DFT results

When SrCl<sub>2</sub>·2H<sub>2</sub>O (C2/c) is calculated with r²SCAN+rVV10, the elastic constant C<sub>44</sub> is 28.2 GPa, the elastic constant C<sub>55</sub> is 13.0 GPa, the elastic constant C<sub>66</sub> is 5.9 GPa, the elastic constant C<sub>15</sub> is 3.8 GPa, the elastic constant C<sub>25</sub> is 0.6 GPa and the elastic constant C<sub>35</sub> is -1.8 GPa.
We ran r²SCAN shifted to the HSE06 gap on KCu<sub>4</sub>MgV<sub>3</sub>O<sub>13</sub> (P2<sub>1</sub>/m) and found that its RI at 589 nm (27° from the c axis) is 2.10, its index of refraction at 589 nm along a principal axis tilted 27° from b is 2.14 and its principal refractive index at 589 nm (axis close to the bc-plane normal) is 2.23.
When In<sub>3</sub>AlSb<sub>3</sub>P (P3m1) is calculated with PET-OMAD-S (machine-learned potential), the mean atomic volume is 31 A^3/atom.
We ran HSEsol on BN (F-43m) and found that its calculated direct band gap is 10.65 eV. When BN (hexagonal (layered), P63/mmc) is measured, the smallest direct gap is 6.42 eV (film, 300 K, photocurrent excitation spectroscopy).
When CrRu<sub>2</sub>(010) surface (Pnma) (6.0 Å film) is calculated with vdW-DF2 (remark: doubtful), the near-Fermi-level density of states (DOS, window half-width ≈ 0.2 eV) is 1.196 states/eV per atom, the spin polarisation near the Fermi level is 3.99 % and the maximum local spin moment is 2.246 Bohr magnetons.
When ScZnAl (P-6m2) is calculated with r2SCAN meta-GGA, the plasma frequency is 5.01 eV, the rms electron group velocity at E<sub>F</sub> is 5.12 ×10⁵ m/s, the ρ<sub>0λ</sub> product is 11.3 ×10⁻¹⁶ Ω m², the minimum plasma frequency is 4.76 eV, the maximum plasma energy ħω_p is 5.48 eV and the electrical resistivity times electron mean free path (ρ·λ) for transport along the best axis is 9.58 ×10⁻¹⁶ Ω m².
We ran HSE06 + SOC on the interface of In<sub>0.6875</sub>Al<sub>0.3125</sub>As<sub>0.75</sub>P<sub>0.25</sub> with Ga<sub>0.4375</sub>In<sub>0.5625</sub>As, coherently strained to (001)-oriented InP and found that its CBO (Ga0.4375In0.5625As − In0.6875Al0.3125As0.75P0.25) is -0.394 eV, its VBO (In0.6875Al0.3125As0.75P0.25 − Ga0.4375In0.5625As) is -0.241 eV, its calculated band gap of In<sub>0.6875</sub>Al<sub>0.3125</sub>As<sub>0.75</sub>P<sub>0.25</sub> is 1.236 eV and its calculated band gap of Ga0.4375In0.5625As is 0.601 eV.
When Pt<sub>3</sub>Sn<sub>2</sub>Sb<sub>4</sub> (Pm) is calculated with r2SCAN meta-GGA, the modulus of rigidity (G) is 48 GPa and the Young's modulus E is 125 GPa.
When Ta<sub>2</sub>VCr<sub>3</sub> (P6<sub>3</sub>/mmc) is calculated with r2SCAN meta-GGA, the calculated band-gap energy is 0.0 eV.
When RbMg<sub>2</sub>Cd<sub>2</sub>As<sub>3</sub> (R-3m) is calculated with r²SCAN+rVV10, the size of the Mg NMR quadrupolar coupling C<sub>Q</sub> is 7.44 MHz, the highest Mg NQR frequency is 2.23 MHz, the principal component of the electric field gradient at the cadmium site is 18.0 ×10²¹ V/m² and the electric field gradient asymmetry η at the cadmium nucleus is 0.00.
We ran r2SCAN meta-GGA on Sr<sub>2</sub>Pd<sub>21</sub>As<sub>6</sub> (Fm-3m) and found that its principal component of the electric field gradient at the strontium site is 0.00 ×10²¹ V/m², its principal component of the electric field gradient at the arsenic site is 4.66 ×10²¹ V/m², its electric field gradient asymmetry η at the arsenic nucleus is 0.00, its size of the As NMR quadrupolar coupling C<sub>Q</sub> is 35.0 MHz and its highest As NQR frequency is 17.5 MHz.
We ran PBEsol+DMFT at 600 K with a fixed double counting, paramagnetic on Ni<sub>3</sub>Pd<sub>5</sub>Ag (I4mm) (double counting: fixed, bands: pbesol, kelvin: 600) and found that its calculated paramagnetic-phase band gap from dynamical mean-field theory is 0.0 eV, its maximum single-axis long-lived local moment of the paramagnetic phase from DMFT is 0.72 Bohr magnetons and its largest equal-time local moment ⟨m_z²⟩^(1/2) from dynamical mean-field theory (DMFT) is 1.07 Bohr magnetons.